## C8H8O [P21/c]
r2SCAN + SOC results
valence spin splitting: 0.00 meV
valence spin splitting coefficient α: 0.00 eV Å
conduction spin splitting: 0.00 meV
conduction spin splitting coefficient α: 0.00 eV Å

## Cs4Rb3KH8 [R-3m]
r2SCAN+rVV10 shifted to the HSE06 gap results
onset of direct absorption at 1 per μm: 3.45 eV
theoretical onset above band gap: 0.12 eV
onset of direct absorption at 10 per μm: 3.97 eV
direct absorption at 589 nm: 0.00 per μm
efficiency of an ideal solar cell 0.5 μm thick by direct absorption: 1.5 %

## VO(S2O7)(SO4) [P-1]
r2SCAN+rVV10 results
bulk over shear modulus: 1.26
longitudinal sound speed: 4.04 km/s
transverse sound speed: 2.51 km/s
mean sound speed: 2.77 km/s
Debye temperature: 354 K
minimum lattice thermal conductivity: 0.93 W/(m K)

## Ca2SnAs2 [P4/mbm]
r2SCAN+rVV10 results
unscreened plasma energy of free electrons: 3.14 eV
least unscreened plasma energy over polarisations: 2.89 eV
lowest plasmon: 14.35 eV
sunlight absorbed by an opaque piece: 48 %
width of hyperbolic range: 0.00 eV

## Hf4InAlN2 [P-6m2]
r2SCAN results
plasma frequency: 3.94 eV
rms Fermi velocity: 5.63 ×10⁵ m/s
resistivity times mean free path: 18.5 ×10⁻¹⁶ Ω m²
lowest plasma frequency: 2.77 eV
highest plasma frequency: 4.41 eV
resistivity times mean free path along best axis: 15.4 ×10⁻¹⁶ Ω m²

## Rb2LiVO4 [Cmc21]
HSE06 results
theoretical band gap: 5.63 eV
observed: band gap 3.8 eV (orthorhombic Cmc21, powder, UV-vis-NIR diffuse reflectance)

## ferroelectric orthorhombic ZrO2(110)/K2SO4(010) heterojunction
r2SCAN+rVV10 with HSE06 band edges results
valence offset (film less substrate): 1.49 eV
conduction offset (film less substrate): -0.593 eV

## Y6Mg5Ge [Cmmm]
r2SCAN results
resistivity times mean free path along worst axis: 29.6 ×10⁻¹⁶ Ω m²

## Rb2U2SnSe6 [C2/m]
HSE06 results
theoretical least direct gap: 1.85 eV

## Ga4As3N [P-43m]
r2SCAN results
plasma frequency: 0.91 eV
rms Fermi velocity: 3.43 ×10⁵ m/s
resistivity times mean free path: 238 ×10⁻¹⁶ Ω m²

## NiCrTe4 [C2/m]
r2SCAN+rVV10 results
exfoliation energy: 27.7 meV/Å²

## In4SbAs3 [P-43m], at 300 K
r2SCAN+rVV10 results
lattice thermal conductivity: 14 W/(m K)
isotopically pure lattice thermal conductivity: 14 W/(m K)
lattice thermal conductivity in 100 nm grains: 5.4 W/(m K)
lattice thermal diffusivity: 11 mm²/s
isochoric heat capacity: 1.33 MJ/(m³ K)
heat capacity weighted anharmonic linewidth percent of frequency: 0.99

## Ir4Cd3Si [I4/mmm]
PET-MAD-S 1.6 (machine-learned potential) results
formation energy: 0.07 eV/atom

## Z phase (NbCrN), [100], [001] shear strain component = +4.5%
PBEsol results
lowest optical phonon at the zone centre (negative if imaginary): 138.2 cm⁻¹

## Cu3In2GaSe6 [C2]
r2SCAN results
nearest neighbours (Cu–Se): 2.41 Å
nearest neighbours (Ga–Se): 2.44 Å
nearest neighbours (In–Se): 2.60 Å

## BaScThZrN4 [P2/m]
r2SCAN results
density: 7.67 g/cm³
energy above competing phases: 257 meV/atom
cohesive energy: 6.12 eV/atom
states at Fermi level: 0.19 per eV per atom